Computed values

Q: What does r²SCAN, quasi-harmonic to first order, at constant pressure, with the electrons' part, if any give for Ag2GeO3 (P212121)?
A: The heat capacity at constant pressure at room temperature (r2SCAN) is 122.4 J/(mol K).

Q: What does PBEsol give for epsilon-HfH2?
A: The lowest zone-center optical phonon frequency (negative if imaginary) is 1087 cm^-1, the direction-averaged CLTE at room temperature is 5.653 ppm/°C, the average Grüneisen parameter at room temperature is 1.370, the molar heat capacity at constant pressure and 300 K is 29.556 J/(mol K) and the 298.15 K entropy is 40.83 J/(mol K).

Task: estimate the PBEsol result for NbWMo2 (Cmmm).
Answer: lowest zone-center optical phonon frequency (negative if imaginary) 97.94 cm^-1, direction-averaged CLTE at room temperature 4.891 ppm/°C, average Grüneisen parameter at room temperature 1.581, molar heat capacity at constant pressure and 300 K 95.00 J/(mol K) and 298.15 K entropy 118.28 J/(mol K)

Q: What does PBEsol, harmonic give for delafossite CuRhO2 (R-3m) (element: Cu)?
A: The upper bound over lower bound of the lowest phononic bandgap from DFT-PBEsol (taken as 1 without a gap) is 1.26, the PBEsol zero-point energy is 68.7 meV per atom, the PBEsol vibrational entropy S_vib at 298 K is 80.0 J/(mol K), the phonon band centre of the Cu sublattice (DFT-PBEsol) is 163 cm^-1, the mean force constant of Cu (PBEsol) is 171 N/m and the PBEsol rms displacement of Cu along one axis at 0 K is 0.0495 Å.

Task: estimate the a learned potential, quasi-harmonic to first order, at constant pressure, on a structure that the potential relaxed and DFT didn't result for BaOs4Bi12 (Im-3).
Answer: MLIP-predicted specific heat at constant pressure at room temperature 420 J/(mol K)

As measured, AuSb2 (Pa-3) at ambient pressure has a heat capacity of 18.5 cal/(mol K) (298 K) and a standard entropy of 133.4 J/(mol K) (298.15 K, adiabatic calorimetry).
Q: What does PBEsol give for AuSb2 (Pa-3) (at 2 GPa)?
A: The lowest zone-center optical phonon frequency (negative if imaginary) is 38.60 cm^-1, the direction-averaged CLTE at room temperature is 8.145 ppm/°C, the average Grüneisen parameter at room temperature is 1.417, the molar heat capacity at constant pressure and 300 K is 74.34 J/(mol K) and the 298.15 K entropy is 131.88 J/(mol K).

Q: What does r²SCAN, harmonic give for KMgP (P4/nmm)?
A: The vib. entropy (298 K, r2SCAN) is 90.9 J/(mol K), the r2SCAN frequency of the softest cell-doubling mode (imaginary shown as negative) is 44 cm^-1, the r2SCAN wavenumber of the highest optical mode at Γ excluding the non-analytical term is 347 cm^-1, the avg. phonon freq. (DFT, r2SCAN) is 194 cm^-1, the phonon zero-point energy computed with the r2SCAN functional is 36.1 meV per atom and the largest imaginary phonon frequency (r2SCAN, given as negative, 0 if none) is 0 cm^-1.

Q: What does PBEsol give for matlockite-type BaFCl (P4/nmm) (at 1.5 GPa)?
A: The lowest zone-center optical phonon frequency (negative if imaginary) is 81.72 cm^-1, the direction-averaged CLTE at room temperature is 18.42 ppm/°C, the α⊥c(300 K) is 22.03 ppm/°C, the linear thermal expansion coefficient parallel to the c axis at room temperature is 11.20 ppm/°C, the average Grüneisen parameter at room temperature is 1.725 and the molar heat capacity at constant pressure and 300 K is 72.57 J/(mol K).

Q: What does a learned potential, harmonic, on a structure that the potential relaxed and DFT didn't give for Sc6Be16Si7 (P-6)?
A: The upper-to-lower edge frequency ratio of the lowest phonon band gap (machine-learning potential, 1 if no gap) is 1, the zero-point energy from a machine-learned potential is 72.6 meV per atom and the harmonic lattice entropy at 298 K from ML force field phonons is 455 J/(mol K).

Q: What does a learned potential, harmonic, at constant volume, on a structure that the potential relaxed and DFT didn't give for Ni6Si2B (P-62m)?
A: The MLIP harmonic CV(298 K) is 193.5 J/(mol K).

Experimentally, CuI (F-43m) has a linear thermal expansion coefficient of 19.2 10⁻⁶/K, a heat capacity of 54.06 J/(mol K) (powder, 298.15 K, low-temperature data of King et al.) and a standard entropy of 96.6 J/(mol K) (298.15 K, from the low-temperature data reported by King et al.).
Task: estimate the PBEsol result for marshite (CuI).
Answer: direction-averaged CLTE at room temperature 13.90 ppm/°C, average Grüneisen parameter at room temperature 1.339, molar heat capacity at constant pressure and 300 K 49.38 J/(mol K) and 298.15 K entropy 88.90 J/(mol K)

Q: What does PET-MAD, quasi-harmonic to first order, at constant pressure, on a structure that the potential relaxed and DFT didn't give for K4OBr2 (C2/m)?
A: The MLIP-predicted specific heat at constant pressure at room temperature is 177.8 J/(mol K).

Experiment gives Cu3SbS4 (I-42m) a volume of 19.49 Å³/atom (diffraction) and a standard entropy of 298 J/(mol K) (298 K, EMF).
Task: estimate the PET-MAD, anharmonic (SCPH), at 300 K, on a structure that the potential relaxed and DFT didn't result for Cu3SbS4 (I-42m) (temperature: 300).
Answer: V(300 K) from SCPH with an ML potential 19.56 Å^3/atom and S_vib (300 K, SCPH, MLIP) 262.4 J/(mol K)

Measurements on Na (Im-3m) at ambient pressure find a linear thermal expansion coefficient of 71 10⁻⁶/K (253 to 373 K), a Grüneisen parameter of 1.25 (293 K, from expansion) and a standard entropy of 12.2 cal/(mol K) (298 K, heat capacity integration). Measurements on Na (bcc, Im-3m) at ambient pressure find a heat capacity of 6.74 cal/(mol K) (293 K).
Q: What does PBEsol give for bcc Na (at 8 GPa)?
A: The direction-averaged CLTE at room temperature is 13.95 ppm/°C, the average Grüneisen parameter at room temperature is 0.797, the molar heat capacity at constant pressure and 300 K is 24.42 J/(mol K) and the 298.15 K entropy is 38.31 J/(mol K).

Task: estimate the PBEsol result for Cs2GeH6 (Fm-3m) (remark: doubtful).
Answer: direction-averaged CLTE at room temperature 36.24 ppm/°C, average Grüneisen parameter at room temperature 1.557, molar heat capacity at constant pressure and 300 K 119.88 J/(mol K) and 298.15 K entropy 170.46 J/(mol K)

Measurements on PbF2 (Fm-3m) find a linear thermal expansion coefficient of 29 10⁻⁶/K (cubic, single crystal), a Grüneisen parameter of 0.8 (fluorite, low-temperature limit), a heat capacity of 73.8 J/(mol K) (cubic, 282 K) and a standard entropy of 114.4 J/(mol K) (β, 298.15 K).
Q: What does PBEsol give for PbF2 (Fm-3m)?
A: The lowest zone-center optical phonon frequency (negative if imaginary) is 113.7 cm^-1, the direction-averaged CLTE at room temperature is 25.83 ppm/°C, the average Grüneisen parameter at room temperature is 2.610, the molar heat capacity at constant pressure and 300 K is 75.12 J/(mol K) and the 298.15 K entropy is 110.64 J/(mol K).